Simulation summary

Task: estimate the DFT (r2SCAN) result for GeTc2O6 [P-31m, No. 162].
Answer: formation energy -1.7 eV/atom

Q: What does DFT (r2SCAN) give for NbCoB2 [Pnma, No. 62]?
A: The cell volume per atom is 9 A^3/atom.
When NbCoB2 (Pnma) is measured, the volume is 9.72 Å³/atom (diffraction).

Task: estimate the DFT (r2SCAN) result for BeV2O6 [I4/mmm, No. 139].
Answer: mass density 1.68 g/cm³, energy relative to the most stable decomposition products 3 meV/atom and crystal binding energy relative to isolated atoms 5.93 eV/atom

Q: What does DFT (PBEsol) give for NaTl2Sn [I4/mmm, No. 139]?
A: The ω_log is 5.0 meV, the clean-limit London penetration depth is 50 nm, the superconducting coherence length in the clean limit is 243 nm, the relative spread of the superconducting gap Δ_k across the Fermi surface is 28 % and the λ⟨ω²⟩ is 38 meV².

Task: estimate the r2SCAN+rVV10 result for CsPtTlP2 [Cmcm, No. 63].
Answer: lowest zone-centre optical mode frequency -17 1/cm and highest zone-centre vibrational frequency including the LO shift 503 1/cm

Task: estimate the PET-MAD-S 1.6+D3(BJ) (machine-learned potential) result for 2H-MoSSe [P63mc] (-1% biaxial strain in the (0001) plane).
Answer: average lattice thermal conductivity at 300 K 37.20 W m⁻¹ K⁻¹, phonon thermal conductivity perpendicular to the c-axis at 300 K 55.07 W m⁻¹ K⁻¹, c-axis lattice thermal conductivity at 300 K 1.473 W m⁻¹ K⁻¹ and direction-averaged lattice contribution to the thermal conductivity at 300 K with every element isotopically pure 40.99 W m⁻¹ K⁻¹

Task: estimate the DFT (r2SCAN) result for Na2NiRuAs2 [P2_1/m, No. 11].
Answer: mass density 5.39 g/cm³, energy relative to the most stable decomposition products 15 meV/atom, crystal binding energy relative to isolated atoms 3.59 eV/atom and electronic DOS g(E_F) 0.40 per eV per atom

Task: estimate the DFT (PBE) result for L12 TaRh3 [Pm-3m].
Answer: bulk modulus 264 GPa